triclinic Ca2 O8 Se3 (P-1), point defect Cl_O, 2i site at (0.25, 0.07, 0.96) / r2SCAN with HSE06 band edges / zero phonon line (electron capture at charge +1) 2.57 eV / relaxation energy (electron capture at charge +1) 1.84 eV / mean phonon energy (electron capture at charge +1) 39 meV / lower bound on the Huang Rhys factor (electron capture at charge +1) 46.9 / classical barrier to nonradiative capture (electron capture at charge +1) 0.07 eV
hexagonal tungsten tetraboride (WB4) (P6_3/mmc) / DFT (PBEsol) / isotropic shear modulus 223 GPa / isotropic Young's modulus 540 GPa / isotropic Poisson's ratio 0.208 / elastic constant C11 572 GPa / elastic constant C12 132 GPa / elastic constant C13 108 GPa
tetragonal Ba1 Ca2 Ni1 Sr1 (P4/mmm) / DFT (r2SCAN) / colour CIELAB (L*) 81 / colour CIELAB (a*) -2 / colour CIELAB (b*) 4 / colour CIELAB (C*) 4
cubic Li1 Pt1 Sc1 Sn1 (F-43m), under biaxial strain of +3% in the (001) plane / DFT (r2SCAN) / density 8.647 g/cm³ / mean distance to the nearest neighbour 2.838 Å / shortest distance from Sc to its first shell of neighbours 2.838 Å / longest distance from Sc to its first shell of neighbours 2.838 Å / strain normal to the (001) plane -2.978 %
CsDyCdTe3 (Cmcm), at 300 K / r2SCAN+rVV10 / lattice thermal conductivity within one 100 nm grain (a) 1.3 W/(m K) / lattice thermal conductivity within one 100 nm grain (b) 0.37 W/(m K) / lattice thermal conductivity within one 100 nm grain (c) 0.93 W/(m K)
TiIn2 (P6/mmm) / DFT (r2SCAN) / root-mean-square Fermi velocity 4.66 10⁵ m/s / plasma frequency along a 3.71 eV / plasma frequency along b 3.71 eV / plasma frequency along c 4.85 eV
monoclinic Cu1 Pd5 Se8 (C2/m) / DFT (r2SCAN) / density 7.45 g/cm³ / energy above competing phases 53 meV/atom / cohesive energy 3.47 eV/atom / states at Fermi level 0.42 per eV per atom
Pt4Cu5Al (P-1) / DFT (r2SCAN) / root-mean-square Fermi velocity 6.95 10⁵ m/s / plasma frequency along a 6.06 eV / plasma frequency along b 5.90 eV / plasma frequency along c 5.30 eV
orthorhombic Cu2 La2 O5 (Ima2) / DFT (r2SCAN) / nearest neighbours (Cu–O) 1.87 Å / nearest neighbours (La–O) 2.36 Å
monoclinic Ca4 N4 Si1 (P2_1/c), (100) slab, terminated by Ca over N / DFT (r2SCAN) / filled surface states above valence top 0.24 eV / empty surface states below conduction bottom 0.49 eV / tensile surface stress averaged over directions 1.7 N/m
orthorhombic Ba3 Ge5 (Cmcm) / DFT (r2SCAN) / elastic constant (C44) 24.1 GPa / elastic constant (C55) 28.5 GPa / elastic constant (C66) 23.0 GPa
HZO (HfZrO4) (P2_1), point defect Ce_Zr / hybrid DFT (HSE06) / zero phonon line (hole capture at charge -1) 3.37 eV / relaxation energy (hole capture at charge -1) 1.00 eV / mean phonon energy (hole capture at charge -1) 74 meV / lower bound on the Huang Rhys factor (hole capture at charge -1) 13.5 / classical barrier to nonradiative capture (hole capture at charge -1) 1.41 eV / emission peak if radiative (hole capture at charge -1) 2.37 eV
monoclinic F1 Na2 Ni1 O4 P1 (P2_1/c) / r2SCAN+U / effective density of valence states at 300 K 1.5e+20 per cm³ / distance to the next valence band of its spin 0.00 eV / distance to the valence top of the other spin 0.24 eV
Sc3Cu2Zn7 (R-3m) / DFT (r2SCAN) / permittivity at 633 nm (ε1) -6.7 / permittivity at 633 nm (ε2) 8.6
rhombohedral Bi1 Mg1 O3 (R-3) / hybrid DFT (HSE06) / calculated band gap 1.8 eV
hexagonal Ni12 P7 Y2 (P-6) / DFT (r2SCAN) / volume 12 Å³/atom
HfTi3C2Se2 (P3m1) / DFT (r2SCAN) / states at Fermi level with spin-orbit coupling 0.22 per eV per atom
tetragonal Ga2 Mg1 Rh4 Y1 (P4/mmm) / DFT (r2SCAN) / absorption of a small sphere in water (400 to 700 nm) 14 μm²/μm³ / absorption of a small sphere in water (700 to 1350 nm) 5.4 μm²/μm³
Ba2MnSnSe5 (Cmc21) / r2SCAN+rVV10 / states at the Fermi level 0.14 per eV per atom
rhombohedral Hg2 S2 Te3 Zn3 (R3m), under biaxial strain of +0.5% in the (10-10) plane / PET-OMat-S (machine-learned potential) / lowest optical phonon at the zone centre (negative if imaginary) 18.63 cm⁻¹
Cu2CoSnSe4 (I-42m) / r2SCAN shifted to the HSE06 gap / refractive index at 589 nm (across c) 3.05 / refractive index at 589 nm (along c) 3.31
monoclinic Ba3 Li1 O9 Pu2 (Cm) / DFT (r2SCAN) / cohesive energy 5.61 eV/atom / density 7.53 g/cm³ / formation energy with spin-orbit coupling -3.021 eV/atom
monoclinic Cu1 Pd1 Se4 (P2/m) / rSCAN (remark: doubtful: it includes the strain energy of another functional's geometry) / formation energy -0.2 eV/atom
tetragonal Cu1 F6 Sr2 (I4/mmm) / r2SCAN+U / volume 13 Å³/atom; vs expt.: Cu1 F6 Sr2 (Cmce): volume 14.88 Å³/atom (diffraction)
film of rhombohedral TiNb3O6(10-11) on tetragonal Ba3SiO5(112) / r2SCAN+rVV10 / work of separation 1.56 J/m² / shortest distance across 1.83 Å / interface dipole 3.07 eV
triclinic C8H14N6S2Zn (P-1) / hybrid DFT (HSE06) / calculated least direct gap 2.66 eV / calculated band gap with spin-orbit coupling 2.51 eV
tetragonal Ba1 Bi1 F1 Mg1 (P4/nmm), point defect V_F / hybrid DFT (HSE06) / transition level above valence band (+1/0) 1.10 eV / transition level below conduction band (+1/0) 0.40 eV
cubic Mo1 O4 Sn1 (P2_13), under biaxial strain of +1.5% in the (001) plane / DFT (PBEsol) / lowest optical phonon at the zone centre (negative if imaginary) 42.84 cm⁻¹ / mean electronic relative permittivity 4.629 / long-wavelength refractive index (mean over directions) 2.152
tetragonal Ba5 Bi2 O1 Te1 (P4/mmm) / r2SCAN+rVV10 shifted to the HSE06 gap / calculated onset above band gap 0.04 eV / onset of direct absorption at 10 per μm 1.80 eV / direct absorption at 589 nm 20 per μm / efficiency of an ideal solar cell 0.5 μm thick by direct absorption 28.8 %
tetragonal As1 In2 P1 (P-4m2), point defect H_i / r2SCAN+rVV10 with HSE06 band edges / transition level above valence band (+1/0) 0.88 eV / transition level below conduction band (+1/0) 0.01 eV
film of matlockite-type BaHCl(001) on cubic Li2AgSb(100) / r2SCAN+rVV10 / work of separation 0.367 J/m² / shortest distance across 2.35 Å / interface dipole -0.631 eV
monoclinic O5 Se1 W1 (Cc) / DFT (r2SCAN) / mean electron effective mass 2.80 m_e